Simulation summary

Ba2EuNiTa2O9 (space group P-3m1) was studied in r2SCAN+U (remark: the magnetic order is undecided), where its net spin moment equals 0.00 μ_B/atom.
Gd2Cu2In (space group P4/mbm) was studied in DFT (r2SCAN), where its crystal density equals 8.56 g/cc, its energy relative to competing phases equals -23 meV/atom, its atomization energy per atom equals 4.03 eV per atom and its DOS at EF equals 0.48 per eV per atom.
Al4PAsSb2 (space group R3m) was studied in DFT-PBE, where its formation energy per atom equals -0.30 eV per atom.
Within r2SCAN's bands fitted to HSE06's (with spin-orbit coupling), AcGaAlH (space group P3m1) (temperature: 300, bands: hse06, carriers: holes, doping: 19) is found to have a HSE06+SOC band gap of the bands used of 0.21 eV.
Experimentally, NbS2Cl2 (C2/m) has a density of 3.45 g/cm³ (monoclinic, X-ray density). Within DFT (r2SCAN), NbS2Cl2 (space group C2/m) is found to have a crystal density of 3.28 g/cc, an energy relative to competing phases of -43 meV/atom and an atomization energy per atom of 4.23 eV per atom.
Within DFT (r2SCAN), LiCu3Tc2O6 (space group C2/m) is found to have a crystal density of 5.94 g/cc, an energy relative to competing phases of 5 meV/atom and an atomization energy per atom of 4.88 eV per atom.
Within DFT-PBE, a (010) slab of alpha-zirconium monosilicide (space group Pnma) (slab thickness = 7.5 Å) is found to have an electron work function of 3.54 eV.
A (010) slab of K2PdO2 (space group Immm) (slab thickness = 7.9 Å) was studied in DFT-PBEsol, where its surface energy per unit area equals 0.60 J m⁻².
TlPb4CuTe5 (space group I-4) was studied in DFT (r2SCAN), where its crystal density equals 7.86 g/cc, its energy relative to competing phases equals 41 meV/atom and its atomization energy per atom equals 2.99 eV per atom.
Within PET-OMAD-S (machine-learned potential), Li2MgPb (space group Fm-3m) is found to have a G_VRH of 14.36 GPa, a Young's modulus (Voigt–Reuss–Hill average) of 36.99 GPa, an elastic tensor component C11 of 32.86 GPa, an elastic tensor component C12 of 27.14 GPa, an elastic tensor component C44 of 35.35 GPa and a Poisson's ratio (Voigt–Reuss–Hill average) of 0.288.
When EuPtSi3 (I4mm) is measured, the saturation moment per atom is 1.36 μB (tetragonal BaNiSn3-type, single crystal, in a saturating field, 2 K, magnetization). Within DFT-PBE, EuPtSi3 (space group I4mm) is found to have a net spin moment of 0.00 μ_B/atom.
PtGeS (space group R3m) was studied in hybrid DFT (HSE06), where its calculated band gap Eg equals 0.48 eV.
Cu3Ga (space group Pmmn) was studied in DFT (r2SCAN), where its net spin moment equals 0.00 μ_B/atom.
Within DFT-PBEsol, Al3NP2 (space group P3m1) (+1.6% biaxial strain in the (11-20) plane) is found to have a lowest optical phonon frequency at Γ (imaginary shown as negative) of 90.76 cm⁻¹.
A (100) slab of ordered InP0.5As0.5 (space group Pmn21) (slab thickness = 8.6 Å) was studied in hybrid DFT (HSE06), where its calculated band gap Eg equals 1.64 eV.
(NO2F)(ClF5) (space group Cm) was studied in r2SCAN+rVV10, where its formation energy per atom equals -0.64 eV per atom.
Within DFT (r2SCAN), Na6ZrO5 (space group I4mm) is found to have a high-frequency relative permittivity of 2.95, a min ω_opt(Γ) of 124 cm⁻¹ and a highest zone-centre vibrational frequency including the LO shift of 657 cm⁻¹.
Within DFT-PBEsol, cubic antiperovskite K3IO is found to have a lowest optical phonon frequency at Γ (imaginary shown as negative) of 67.53 cm⁻¹, a lattice thermal conductivity at 300 K, averaged over x, y and z of 0.721 W m-1 K-1 and an isotopically pure lattice thermal conductivity κ_pure at 300 K, averaged over x, y and z of 0.722 W m-1 K-1.
Ce2CoGe6 (space group Amm2) was studied in DFT (r2SCAN), where its crystal density equals 7.11 g/cc, its energy relative to competing phases equals 68 meV/atom, its atomization energy per atom equals 4.46 eV per atom and its DOS at EF equals 0.61 per eV per atom.
Within an independent-particle absorption spectrum (r2SCAN, shifted to HSE06's gap), CsF5 (space group Imm2) is found to have a birefringence (λ = 589 nm) of 0.667, a n(589 nm) of 1.81 and a calculated absorption onset relative to the band gap of 0.06 eV.
Ba2BiRhN2 (space group Cmmm) (no spin) was studied in r2SCAN+rVV10, where its V/N equals 25.9 Å³/atom.
CdSnP8 (space group P1) was studied in DFT (r2SCAN), where its V/N equals 22.1 Å³/atom.
As measured, SrTiO3 (perovskite, Pm-3m) has a band gap of 3.25 eV (indirect). Within hybrid DFT (HSE06), SrTiO3 (space group P4mm) is found to have a calculated band gap Eg of 3.28 eV.
Within r2SCAN+D4, Cd6Se5Br2 (space group I-4m2) is found to have a V/N of 29.7 Å³/atom.
Within r2SCAN+rVV10, Ra3SnSeS3 (space group R3m) is found to have an effective hole mass mh* along the direction of largest mass of 0.65 m_e, a separation ΔE between the top valence band and the next lower band at the hole band edge of 1.94 eV, a smallest vertical gap to the next band up among states near the conduction band edge of 0.00 eV and a smallest separation ΔE_min to the next band for near-edge hole states of 1.78 eV.
Ba2PdTe (space group R-3m) was studied in r2SCAN+rVV10, where its crystal density equals 5.50 g/cc, its energy relative to competing phases equals 131 meV/atom and its atomization energy per atom equals 4.06 eV per atom.
When ZnSe (F-43m) is measured, the band gap is 2.82 eV (zincblende, 0 K). zinc selenide was studied in HSE06@PBE, where its calculated band gap Eg equals 2.37 eV.
YIr2 (space group Fd-3m) (in the unit cell of YAl2) was studied in WC, where its electronic DOS in a window of about ±0.2 eV centered on the Fermi energy equals 0.708 states/eV per atom.
RbKFe2O4 (space group F-43m) was studied in DFT (r2SCAN), where its crystal density equals 3.35 g/cc, its energy relative to competing phases equals 110 meV/atom and its atomization energy per atom equals 4.47 eV per atom.
BaFe2N2 (space group I4/mmm) was studied in DFT (r2SCAN), where its crystal density equals 6.69 g/cc, its atomization energy per atom equals 4.53 eV per atom and its DOS at EF equals 0.181 per eV per atom.
Within DFT-PBE, CaF2 (space group Fm-3m) (at 2 GPa) is found to have a direction-averaged hole mass mh (harmonic mean) of 1.902 m_e.
A (110) slab of fluorite-type Al2Cu (space group Fm-3m) (slab thickness = 12.3 Å) was studied in DFT-PBE (remark: doubtful), where its electronic DOS in a window of about ±0.2 eV centered on the Fermi energy equals 0.350 states/eV per atom.